First-principles data

formula & space group & system & method & remark & result & expt. \\
\hline
CdHg3Mg2O6 & P1 & - & HSE06 & - & calculated band gap 1.15 eV & - \\
Br4InRb2Tl & P2/m, No. 10 & - & MACE-MPA-0 (machine-learned potential) & - & volume 40.7 Å³ per atom & - \\
PtS3Se3Sn2 & P3m1, No. 156 & - & CAM-B3LYP & doubtful: the step to a band edge, which was taken from another method's bands, may not hold here & calculated band gap 3.49 eV & - \\
CrMg2O6Sb & P21/m, No. 11 & - & r2SCAN+U & - & bulk over shear modulus 1.84; longitudinal sound speed 7.85 km/s; transverse sound speed 4.41 km/s; mean sound speed 4.90 km/s; Debye temperature 674 K; minimum lattice thermal conductivity 2.0 W/(m K) & - \\
HfO4Zr & P21, No. 4 & As incorporated on the O sublattice, 2a site at (0.43, 0.14, 0.37) & HSE06 & further charges may be stable & emission width at 300 K (hole capture at charge -1) 0.58 eV & - \\
AsBSi2(110) & I-42d, No. 122 & 7.2 Å thick film & PBEsol & - & work function 4.67 eV & - \\
Pt5RhV2 & Amm2, No. 38 & - & r²SCAN & - & resistivity times mean free path along worst axis 14.2 ×10⁻¹⁶ Ω m²; spin polarisation of current 49 % & - \\
InLaOSr2 & P4/mmm, No. 123 & - & r2SCAN+rVV10 & - & electrons per atom (filled shells, In 5p) 3.2; band centre from the Fermi level (filled shells, In 5p) -0.98 eV; electrons per atom (filled shells, O 2p) 5.1; band centre from the Fermi level (filled shells, O 2p) -4.93 eV & - \\
Sc3PtZn & Cmcm & - & r²SCAN & - & electrons outside the atoms per formula unit 0.23 & - \\
Ta5Nb4Pd2 & C2/m & - & r²SCAN & - & mean Bader charge (Ta) 0.23 e; mean Bader charge (Nb) 0.35 e; mean Bader charge (Pd) -1.27 e & - \\
AuNb2Zr2 & I4/mmm, No. 139 & - & r²SCAN & metallic, and in good metals electrons carry most of the heat & bulk over shear modulus 3.21; longitudinal sound speed 4.58 km/s; transverse sound speed 2.15 km/s; mean sound speed 2.42 km/s; Debye temperature 267 K; minimum lattice thermal conductivity 0.68 W/(m K) & - \\
CMnRu2Sc & P4/mmm, No. 123 & - & r²SCAN & - & quadrupole coupling size (Mn) 76.9 MHz; highest NQR line (Mn) 23.1 MHz; field gradient Vzz (Ru) -6.35 ×10²¹ V/m²; field gradient's asymmetry (Ru) 0.39; quadrupole coupling size (Ru) 70.6 MHz; highest NQR line (Ru) 20.6 MHz & - \\
Ba2Ga6IrNi & R-3m, No. 166 & - & r²SCAN & - & nearest neighbours (Ni–Ga) 2.41 Å; nearest neighbours (Ir–Ga) 2.47 Å; nearest neighbours (Ba–Ga) 3.44 Å & - \\
ferroelectric orthorhombic O2Zr & - & Ag incorporated on the Zr sublattice & the study of a defect (r2SCAN, against HSE06's band edges) & - & defect's formation energy in mid-gap, under the growth that favours it 1.73 eV & - \\
SrY5S6 & C2/m & - & r²SCAN & - & mean Bader basin volume (Sr) 17.0 Å³; mean Bader basin volume (Y) 15.6 Å³; mean Bader basin volume (S) 28.0 Å³ & - \\
chalcopyrite CuGaTe2 & I-42d, No. 122 & - & MS2 & - & formation energy -0.24 eV per atom & formation enthalpy = -168.2 kJ/mol \\
Cd3MgS2Se2 & R3m, No. 160 & Bi incorporated on the Mg sublattice, 1 out of 4 & PBEsol+D3 & doubtful: the moment doesn't fit the electron count, so bands are partly filled on this k-mesh & net spin moment of the cell 0.778 μB; largest spin moment on one atom 0.414 μB & - \\
Ag2Al2La & I4/mmm, No. 139 & +1.5% equibiaxial strain in (110), other strain components zero & r²SCAN & - & lowest optical phonon at the zone centre (negative if imaginary) 58.77 cm⁻¹ & - \\
Cd3O4Zn & P-43m, No. 215 & +1% equibiaxial strain in (110), other strain components zero & HISS & - & calculated band gap 2.01 eV & unstrained Cd3O4Zn (alloy, Fm-3m): optical gap = 2.8 eV \\
SrAmO4 & Pbcm & - & r²SCAN & - & volume 14.5 Å³ per atom & - \\
YScSe3 & C2/m & - & r2SCAN+rVV10 & - & bulk modulus 51 GPa & - \\
AgCl6K2La & Fm-3m, No. 225 & - & r²SCAN & - & calculated band gap 3.79 eV & - \\
CaNO2Ta & P21/c, No. 14 & - & r²SCAN & - & mean electron effective mass 0.52 electron masses & - \\
Na2O2(21-32) & P-62m, No. 189 & - & r2SCAN+rVV10 & may be polar & surface energy 0.89 J/m² & - \\